When BaAg2ZnF8 in P-1 is calculated with r²SCAN, the formation enthalpy is -2.3 eV per atom.
When LaMoN3 in Cmcm, #63 is calculated with HSE06, the formation enthalpy is -0.9 eV per atom.
When Ti4GaSn in P-6m2, #187 is calculated with LDA, the formation enthalpy is -0.4 eV per atom.
We ran MACE-MPA-0+D3(BJ) (machine-learned potential) on BeCd3Se4 in P-43m, #215 and found that its formation enthalpy is -0.6 eV per atom.
We ran r²SCAN on BaPd4Sn12 in Im-3, #204 and found that its formation enthalpy is -0.3 eV per atom.
We ran PET-OMAD-S (machine-learned potential) on Ti3Ge in Pm-3n, #223 and found that its formation enthalpy is -0.5 eV per atom.
When BiFe3O6 in C2/c is calculated with r2SCAN+U+rVV10, the formation enthalpy is -1.6 eV per atom.
We ran r²SCAN on PrPt3B in P4mm, #99 and found that its formation enthalpy is -0.9 eV per atom.
We ran r2SCAN+D3(BJ) on SO2 (sulfur dioxide) in Aea2, #41 and found that its formation enthalpy is -1.1 eV per atom.
We ran r2SCAN+U on Ag2Ni2O5 in Fmmm, #69 and found that its formation enthalpy is -0.4 eV per atom.
We ran GGA-PBEsol on Mn3Se4 in P6_3/m, #176 and found that its formation enthalpy is -0.4 eV per atom.
We ran GGA-PBEsol on Y6Cu6TeSe2 in P-62m and found that its formation enthalpy is -0.8 eV per atom.
When SrPd3Rh4O12 in Im-3 is calculated with r²SCAN, the formation enthalpy is -1.0 eV per atom.
We ran r²SCAN on h-ditungsten trinitride and found that its formation enthalpy is -0.2 eV per atom.
When olivine-type Mg2GeSe4 is calculated with vdW-DF3-opt2, the formation enthalpy is -0.8 eV per atom.
We ran r²SCAN on Cr3Pd7 in C2/m, #12 and found that its formation enthalpy is -0.2 eV per atom.
We ran GGA-PBEsol on CoPdSi2 in P2_1, #4 and found that its formation enthalpy is -0.5 eV per atom.
When Pb6(BAs4O16)(AsO4) in P-4, #81 is calculated with r²SCAN, the formation enthalpy is -1.5 eV per atom.
We ran r²SCAN on Pu4CeCo3 in I4/mcm (remark: doubtful) and found that its formation enthalpy is -0.1 eV per atom.
We ran LDA on BaPbZr2O6 in Amm2, #38 (remark: doubtful: it includes the strain energy of another functional's geometry) and found that its formation enthalpy is -3.2 eV per atom.
When SrPtZn in P4/nmm, #129 is calculated with r²SCAN, the formation enthalpy is -0.8 eV per atom.
When FePO4 in Pna21 is calculated with r2SCAN+U, the formation enthalpy is -2.2 eV per atom. Experiment gives FePO4 (phase not stated) a formation enthalpy of -299.6 kcal/mol (298 K).
When Cu2VTe2S2 in Cmm2, #35 is calculated with SCAN+rVV10, the formation enthalpy is -0.4 eV per atom.
When PbHgO in P4/nmm, #129 is calculated with r2SCAN+rVV10, the formation enthalpy is -0.8 eV per atom.
When MoO(SO4) in P4/n, #85 is calculated with r2SCAN+U, the formation enthalpy is -1.7 eV per atom.
We ran HSEsol on CsCl-type ScAu and found that its formation enthalpy is -0.8 eV per atom. Experimentally, ScAu (Pm-3m) has a formation enthalpy of -152 kJ/mol.
When Hg2Zn5Te7 in Cm is calculated with HSE06, the formation enthalpy is -0.5 eV per atom.
We ran HSEsol on Cu2CoO4 in Fd-3m and found that its formation enthalpy is -0.8 eV per atom.
When SbSeI (antimony selenoiodide) in Pnma, #62 is calculated with BLYP (remark: it relaxed far from the starting structure), the formation enthalpy is -0.3 eV per atom. Experimentally, SbSeI (Pnma) has a formation enthalpy of -77.31 kJ/mol (powder, 298 K, electromotive force).
We ran r2SCAN+rVV10 on BaTl3 in P6_3/mmc, #194 and found that its formation enthalpy is -0.4 eV per atom.
When CsSbTe2 in R3m, #160 is calculated with RPA@r2SCAN, the formation enthalpy is -0.6 eV per atom.
When Ni5Mn4Al6Ge3O24 in C2/m, #12 is calculated with r²SCAN, the formation enthalpy is -2.2 eV per atom.